First-principles data

* BaSr₅S₆ (barium strontium sulfide) in C2/m, monoclinic: r2SCAN+rVV10 ∂Eg/∂p -37.3 meV/GPa, theoretical bandgap volume deformation potential αV 1.97 eV, theoretical change in the smallest direct energy gap per unit volumetric strain 2.17 eV, bulk modulus (K) 52.7 GPa
* MgMo₄Ir₅ intermetallic in P4/mmm, tetragonal: r²SCAN Im ε_inter at ħω = 0.5 eV 50, Im ε_inter at ħω = 0.75 eV 41, Im ε_inter at ħω = 1 eV 43, Im ε_inter at ħω = 1.25 eV 40, Im ε_inter at ħω = 1.5 eV 41, Im ε_inter at ħω = 2 eV 34
* B2 titanium nickelide: revPBE+D3 C33 195 GPa, C44 61.7 GPa, C66 61.7 GPa [experimental value: C44 = 40 GPa (B2)]
* a-(HfO₂)₀.₅₃(WO₃)₀.₂₈(GeO₂)₀.₁₂(TiO₂)₀.₀₇: r2SCAN+rVV10 (remark: a learned potential made the glass; the cells have voids) cv (harmonic, 500 K) 0.369 J/g·K, cv (harmonic, 600 K) 0.383 J/g·K
* Ca₂LaHfAs₄ (calcium lanthanum hafnium arsenide) in P2/m, monoclinic: r2SCAN+rVV10 stiffness matrix element C11 112 GPa, stiffness matrix element C12 39.1 GPa, stiffness matrix element C13 51.7 GPa, stiffness matrix element C22 115 GPa, stiffness matrix element C23 50.1 GPa, stiffness matrix element C33 94.7 GPa
* V₇Fe₁₇Ga₄Al₄ intermetallic in I4/mmm, tetragonal: r²SCAN (remark: the magnetic order is undecided) net magnetic moment μ 0.07 μ_B/atom
* InSb₃S₆ in P2₁/m, monoclinic: r2SCAN+SOC (remark: The undoped crystal's own electrons and holes change the coefficient by 10 μV/K or more up to 10¹⁸ per cm³ at 900 K, and the second set's often at heavier doping and lower temperature too. Those values hang on the gap, and on giving electrons and holes the same relaxation time. r2SCAN usually makes a gap too narrow. HSE06 gives these bands a gap of 1.73 eV) undoped Seebeck coefficient at 900 K in the density-of-states scattering model -675 μV K⁻¹
* karrooite (magnesium dititanate): r²SCAN cell volume per atom 11.3 Å³/atom [experimental value: volume = 11.37 Å³/atom (diffraction)]
* amorphous Al78B13Si9 oxynitride with 10% N: r2SCAN+rVV10 (remark: a learned potential made the glass) mass density ρm 2.993 g/cm3, modulus of elasticity in tension 147.000 GPa, avg. CN of cations 4.388, avg. bond length 1.774 Å, formation energy relative to the pure elements -2.887 eV per atom
* NaNd(CO₃)₂ in Pmc2₁, orthorhombic: r2SCAN+rVV10 enthalpy of formation -2.33 eV per atom
* Mg₃Ni₆Ga₂ intermetallic in Im3̄m, cubic: r²SCAN bare intraband plasma frequency ħω_p 3.78 eV, lowest plasmon energy 14.67 eV, plasmonic figure of merit −ε′/ε″ at 633 nm 0.41, total solar absorptance of an opaque surface 36 %, luminous transmittance T_lum for a 10 nm thin film 25 %, average imaginary part of the interband relative permittivity (800–2500 nm) 43
* cuprous phosphate in P3̄m1, trigonal, p-type transport: r2SCAN+SOC (remark: The undoped crystal's own electrons and holes change the coefficient by 10 μV/K or more up to 10¹⁹ per cm³ at 600 K and up to 10²⁰ at 900 K, and the second set's often at heavier doping and lower temperature too. Those values, of which some even have their sign reversed, hang on the gap, and on giving electrons and holes the same relaxation time. r2SCAN usually makes a gap too narrow. HSE06 gives these bands a gap of 1.96 eV) Seebeck coefficient at 600 K and a carrier concentration of 1e+18 cm⁻³ -56 μV K⁻¹, Seebeck coefficient at 600 K and a carrier concentration of 1e+19 cm⁻³ 620 μV K⁻¹, Seebeck coefficient at 600 K and a carrier concentration of 1e+20 cm⁻³ 452 μV K⁻¹, Seebeck coefficient at 600 K and a carrier concentration of 1e+21 cm⁻³ 254 μV K⁻¹